triclinic Ti2VS6 in P-1 by r²SCAN+rVV10 => C45 -4.3 GPa, C46 15.8 GPa, C56 -5.3 GPa
rock salt YS by r2SCAN => lattice parameter a 5.524 Å; vs experimental value: a = 5.487 Å (diffraction)
tetragonal Ta5W4Ru in P4/mmm by r2SCAN => real part of the dielectric function at 633 nm -3.5, optical dielectric constant (imaginary part, 633 nm) 22
tetragonal SrTiO3 in I4/mcm, Re substituting for Sr, 1 in 8 by TASK => highest spin magnetic moment among all atomic sites 2.784 Bohr magnetons
Cmcm FeAl6(001) on P63mc AlN(10-10) by r²SCAN+rVV10 (remark: this method failed a lab check: work of separation) => work of interfacial separation 1.97 J/m2
Nb2CS2 in R-3m by r²SCAN+rVV10 => principal component of the electric field gradient at the niobium site -2.95 ×10²¹ V/m², η of the EFG at Nb 0.00, absolute value of the nuclear quadrupole coupling constant of niobium 22.8 MHz, highest-frequency Nb NQR line 3.81 MHz, principal component of the electric field gradient at the carbon site 0.20 ×10²¹ V/m², η of the EFG at C 0.00
CdTiAlGa in Pmmm, 1 + 1 superlattice by LDA => Debye temperature from elastic wave velocities 421.9 K
rock salt YP in Fm-3m by LDA => DOS within ~0.2 eV of EF 0.120 states/eV per atom, Hill-averaged shear modulus GH 65.34 GPa, E_VRH 160.4 GPa, C11 238.6 GPa, C12 27.72 GPa, C44 46.95 GPa